Experimentally, PtSb2 (Pa-3) has a formation enthalpy of -0.556 eV per atom (at 298 K, by direct synthesis calorimetry). With r2SCAN-L, we obtain for geversite (PtSb2) an E_form of -0.45 eV atom⁻¹.
With r2SCAN+rVV10, we obtain for C13H11NSSe (P-1) a theoretical E_g of 2.29 eV.
With r2SCAN with HSE06 band edges, we obtain for Va_Se in Sr2Bi2O2Se3 (C2/m) (Wyckoff position 4i (0.37, 0, 0.29)) (remark: further charges may be stable) a zero-phonon line for electron capture in charge state +2 of 0.86 eV, a Franck-Condon shift d_FC for capture of an electron by a center of charge +2 of 0.36 eV, an average phonon energy for electron capture in charge state +2 of 21 meV, a lower limit of the Huang-Rhys parameter for electron capture at q = +2 of 17.1, a classical NMP barrier (e⁻ capture, initial charge state +2) of 0.17 eV and a luminescence band maximum for radiative capture of an electron by the defect with charge +2 of 0.50 eV.
With DFT (LDA), we obtain for O (P4_2/mnm) a volume of 15.4 Å³ per atom.
Measurements on SiC (6H, P63mc) find a thermal conductivity of 273 W/(m K) (single crystal, along c, 300 K, semi-insulating). Measurements on SiC (hexagonal α, P63mc) find a thermal conductivity of 490 W/(m K) (single crystal, in the basal plane, 298 K). Calculations on 2H-SiC (P6_3mc) with DFT-r2SCAN yield a BTE-calculated LTC along the a axis at 300 K using r2SCAN of 501.56 W/(m K), a r2SCAN lattice thermal conductivity κ_L in the b direction at 300 K from the phonon Boltzmann equation of 501.56 W/(m K), a κ_L,c(300 K) from DFT (r2SCAN) + phonon BTE of 428.96 W/(m K), a phonon mean free path at 50% cumulative lattice thermal conductivity at 300 K (BTE, r2SCAN) of 950.3 nm, a directionally averaged lattice thermal conductivity κ_l at 300 K for a monoisotopic composition (Peierls–Boltzmann equation, r2SCAN) of 537.80 W/(m K) and a four-phonon contribution to the total scattering rate of heat-carrying phonons at 300 K (BTE, r2SCAN) of 1.0 %.
With r2SCAN+rVV10 with HSE06 band edges, we obtain for H_i in Cu2MgSnTe4 (I-42m) (at the defect's most favorable μ limit) a midgap formation energy of 1.75 eV.
With DFT-HSE06, we obtain for BaAgAuGeSe4 (C2) an optical dielectric constant of 6.83, a RI of 2.61, an optical anisotropy Δn of 0.271, a normal-incidence reflectivity from ε_∞ of 0.199 and an electronic dipole polarizability of 34.0 Å³ per formula unit.
With DFT-HSE06, we obtain for Na3IrCl7 (Cm) a theoretical min. direct gap of 1.36 eV.
With DFT-r2SCAN, we obtain for LaPtIn4Ga2 (P4/mmm) (+1.5% biaxial strain in the (001) plane) a N(E) within ~0.2 eV of E_F of 0.300 states/eV per atom, an E_strain of 3.688 meV atom⁻¹ and a mean in-plane normal stress in the tension-positive convention of 1.673 GPa.
With DFT-r2SCAN, we obtain for Cu2NiGaS4 (I-42m) a net spin moment of 0.00 μB/atom.
Calculations on Rh7Sn3H2 (Cmmm) with r2SCAN, with independent particles yield a film extinction coefficient at 193 nm of 1.80 and a refractive index n of the film at 193 nm of 1.88.
With DFT-HSE06, we obtain for Mn (Im-3m) a N(E) within ~0.4 eV of E_F of 0.973 states/eV per atom.
Calculations on Sr2As2S5 (Pca2_1) with r2SCAN+SOC yield a valence-band spin splitting Δ_v of 0.00 meV and a CB spin splitting of 0.00 meV.
With optB86b-vdW, we obtain for a sheet of NbMoTe4 a N(E) within ~0.2 eV of E_F of 0.429 states/eV per atom.
With DFT-r2SCAN, we obtain for SrHfO3 (Cmcm) a cell length a of 8.130 Å, a b of 8.224 Å and a c-axis length of 8.184 Å.
With DFT-HSE06, we obtain for diffusion of interstitial C in zinc-blende BN (q=0) (remark: In earlier runs, with structures that HSE06 relaxed itself, its barrier was 1.75 eV, so r2SCAN's may not suit this or the later methods; this method missed its lab check) a migration energy barrier for 3D percolation of 1.89 eV.
With DFT-HSE06, we obtain for Cr vacancy in RbGaCr2O8 (C2/m) a (2+/1+) level relative to the valence band maximum of 0.84 eV, a (2+/1+) level's depth below the conduction band minimum of 2.92 eV, a (1+/0) level relative to the valence band maximum of 2.82 eV, a (1+/0) level's depth below the conduction band minimum of 0.94 eV, a (0/1-) level relative to the valence band maximum of 3.53 eV and a (0/1-) level's depth below the conduction band minimum of 0.23 eV.
Calculations on Ti2WFe5B2 (P4/mbm) with DFT-r2SCAN yield a density of states at the Fermi level of 0.077 per eV per atom.
Calculations on wurtzite AlSb (P6_3mc) with PET-MAD-S 1.6 (machine-learned potential) yield an E − E_ZB of 8.74 meV atom⁻¹.
With DFT-r2SCAN, we obtain for Ba3ThF10 (Cmcm) a VB1–VB2 splitting of 0.03 eV.
With r2SCAN+rVV10 and r2SCAN, we obtain for Ga2AlAsSe3 (Cm) an electron Fröhlich coupling constant of 0.327, an e⁻ polaron binding energy of 9.5 meV, an effective mass of the electron polaron of 0.15 m0, a hole Fröhlich parameter α_h of 0.874, an E_bind of the hole polaron of 26 meV and a polaron effective mass m_p* (holes) of 0.96 m0.
With DFT-r2SCAN, we obtain for amorphous W35Ni25P25B15 (remark: a learned potential made the glass) a dens. of 11.5 g/cc.
Calculations on BaPt4Ga6 (P-6m2) with DFT-r2SCAN yield a Re(ε) at 633 nm of -11 and an imaginary relative permittivity (2nk) at 633 nm of 16.
With DFT-PBEsol, we obtain for the (010) surface plane of Ag2CdSiSeTe3 (Cm) (d_slab = 17.5 Å) a γ_surf of 0.38 J/m^2.